Calculated properties

DD-PBE0 gives a neutral hydrogen interstitial (H(i)) in trigonal lithium hexafluorohafnate (No. 162) (supercell of 27 atoms) a net spin moment of the cell of 1 μB. DFT (r2SCAN) predicts that triclinic Ba3Te4O11 (No. 2) (at T = 300 K) has a lattice thermal conductivity of 0.77 W/(m K), an isotopically pure lattice thermal conductivity of 0.77 W/(m K), a lattice thermal conductivity in 100 nm grains of 0.70 W/(m K), a lattice thermal diffusivity of 0.43 mm²/s, an isochoric heat capacity of 1.81 MJ/(m³ K) and a heat capacity weighted anharmonic linewidth percent of frequency of 5.2. r2SCAN+D3(BJ) gives rhombohedral AlScBi2O6 (No. 146) (+0.75% equibiaxial strain in (0001)) a lowest optical phonon at the zone centre (negative if imaginary) of 74.72 cm⁻¹, a mean electronic relative permittivity of 5.547, a long-wavelength refractive index (mean over directions) of 2.355 and a birefringence (extraordinary less ordinary index) of -0.064. r2SCAN + spin-orbit coupling predicts that Sr2PtO3 (Immm) (remark: The undoped crystal's own electrons and holes change the coefficient by 10 μV/K or more up to 10¹⁹ per cm³ at 600 K and up to 10²⁰ at 900 K, and the second set's often at heavier doping and lower temperature too. Those values, of which some even have their sign reversed, hang on the gap, and on giving electrons and holes the same relaxation time. r2SCAN usually makes a gap too narrow. HSE06 gives these bands a gap of 1.98 eV) has a undoped Seebeck coefficient (600 K) of -346 μV/K and a undoped Seebeck coefficient (900 K) of -252 μV/K. r2SCAN+rVV10 shifted to the HSE06 gap gives tetragonal CuRb4CsO2Se (No. 123) a computed onset above band gap of 0.52 eV, an onset of direct absorption at 10 per μm of 3.90 eV, a direct absorption at 589 nm of 0.00 per μm and an efficiency of an ideal solar cell 0.5 μm thick by direct absorption of 4.1 %. Experimentally, unstrained SnO (P4/nmm) has a smallest direct gap of 2.27 eV. DSH predicts that orthorhombic tin monoxide (No. 29) (+1.5% uniaxial strain parallel to [100]) has a computed smallest direct gap of 2.920 eV and a median energy of the optical transitions of 5.371 eV. DFT (r2SCAN) gives cubic Al8SbAs7 (No. 216) an electron density of states mass of 0.28 m_e, an effective density of conduction states at 300 K of 3.6e+18 per cm³, a distance to the next conduction band of 0.26 eV, a hole mass of 0.50 m_e, a hole density of states mass of 1.6 m_e and an effective density of valence states at 300 K of 5.1e+19 per cm³. r2SCAN+rVV10 predicts that the niobium arsenide (101)/lutetium phosphate (100) interface (remark: this method failed a lab check: work of separation) has a work of separation of 1.22 J/m². Experimentally, CsMgCl3 (P63/mmc) has a = 7.269, c = 6.187 Å and a density of 3.07 g/cm³ (hexagonal, CsNiCl3 type, single crystal, directly measured density). DFT (r2SCAN) gives hexagonal perovskite cesium magnesium chloride a lattice constant a of 7.289 Å, a lattice constant c of 6.162 Å, a density of 3.087 g/cm³ and a mean distance to the nearest neighbour of 2.726 Å. DFT (r2SCAN) predicts that tetragonal AlNi7Sb2As2 (No. 139) has an interband ε2 (0.5 eV) of 67, an interband ε2 (0.75 eV) of 51, an interband ε2 (1 eV) of 50, an interband ε2 (1.25 eV) of 49, an interband ε2 (1.5 eV) of 35 and an interband ε2 (2 eV) of 19. DFT (r2SCAN) predicts that monoclinic NbLaSr2O6 (No. 14) has a highest polar longitudinal frequency of 672 cm-1. DFT (r2SCAN) gives LiPrSn2 (Cmcm) a mean interband ε2 from 800 to 2500 nm of 33. DFT (r2SCAN) predicts that tetragonal Co5Fe4 (No. 139) has a mean Bader basin volume (Fe) of 11.0 Å³ and a mean Bader basin volume (Co) of 11.6 Å³. MS1 gives monoclinic Cd4Br3Cl5 (No. 6) a mean electron mass of 0.36 m_e. DFT (r2SCAN) gives Ga5P2As2Sb (R3m) a lowest optical phonon at the zone centre (negative if imaginary) of 41.70 cm⁻¹, a mean lattice thermal conductivity at 300 K of 22.82 W/(m K), a lattice thermal conductivity across the c axis at 300 K of 27.04 W/(m K) and a mean lattice thermal conductivity at 300 K with a single isotope of each element of 23.38 W/(m K). r2SCAN + spin-orbit coupling gives electrons in monoclinic Ta3BiO9 (No. 11) a Seebeck coefficient at 900 K (doping 1e+18 per cm³) of -794 μV/K, a Seebeck coefficient at 900 K (doping 1e+19 per cm³) of -596 μV/K, a Seebeck coefficient at 900 K (doping 1e+20 per cm³) of -398 μV/K and a Seebeck coefficient at 900 K (doping 1e+21 per cm³) of -203 μV/K. DFT (r2SCAN) gives Mg8Ir2Ga (C2/m) a width of hyperbolic range of 0.00 eV and a mean interband ε2 from 800 to 2500 nm of 44. DFT (r2SCAN) gives orthorhombic Au4Mg4Ca3 (No. 71) a nearest neighbours (Mg–Au) of 2.74 Å and a nearest neighbours (Ca–Au) of 3.14 Å. r2SCAN+rVV10 predicts that I41/amd Sn(100) on P63mc AlN(10-10) has a shortest distance across of 2.25 Å and an interface dipole of 0.285 eV. DFT (r2SCAN) predicts that amorphous Fe62B21Ga17 (remark: a learned potential made the glass) has a density of 7.336 g/cm³, a mean coordination of 11.82, a mean bond length of 2.484 Å and a formation energy of -0.007 eV/atom. DFT-LDA predicts that Mg5Pd (P4/mmm) has a lowest optical phonon at the zone centre (negative if imaginary) of 85.58 cm⁻¹. DFT (r2SCAN) gives hexagonal IrFe3Ti2 (No. 194) a nearest neighbours (Fe–Fe) of 2.36 Å, a nearest neighbours (Fe–Ir) of 2.50 Å and a nearest neighbours (Ti–Ir) of 2.84 Å. DFT (r2SCAN) predicts that hexagonal GeSi (No. 187) (at T = 300 K) has a lattice thermal conductivity of 82 W/(m K), an isotopically pure lattice thermal conductivity of 98 W/(m K), a lattice thermal conductivity in 100 nm grains of 20 W/(m K), a lattice thermal diffusivity of 49 mm²/s, an isochoric heat capacity of 1.67 MJ/(m³ K) and a heat capacity weighted anharmonic linewidth percent of frequency of 0.35. DFT (r2SCAN) predicts that the (10-11) facet of hexagonal plutonium trihydride (No. 194) (outermost layer H, subsurface 2 H, from the bulk band edges) has a surface ionization energy of 3.96 eV. r2SCAN+rVV10 predicts that triclinic C11H15N3O3 (No. 2) has an electron mass (at 7° from the normal to the ac plane) of 1.4 m_e and an electron mass (along a) of 7.6 m_e. r2SCAN+rVV10 gives the (01-12) surface of Al2O (P-3m1) a surface energy of 1.16 J/m2. r2SCAN+SOC predicts that orthorhombic AgZr2 (No. 71) has a density of states within about 0.4 eV of the Fermi level of 0.682 states/eV per atom. hybrid DFT (HSE06) predicts that La2NiRuO6 (R-3) has a sizes of the largest moments within atomic spheres (Ni) of 1.69 μB and a sizes of the largest moments within atomic spheres (Ru) of 1.15 μB. DFT (r2SCAN) predicts that Ba5Al2Sn5 (C2/m) has a computed band gap of 0.00 eV. r2SCAN+U predicts that monoclinic Cr3K2Cl2F6 (No. 14) has a quadrupole coupling size (Cl) of 9.59 MHz and a highest NQR line (Cl) of 5.27 MHz. DFT (r2SCAN) gives monoclinic NpCa2Li3S6 (No. 12) a sizes of spin moments (with spin-orbit coupling, Np) of 2.18 μB. r2SCAN with HSE06 band edges gives YPt3 on c-BN(001) (remark: this method failed its lab check) an electron barrier of 3.92 eV and a hole barrier of 1.86 eV.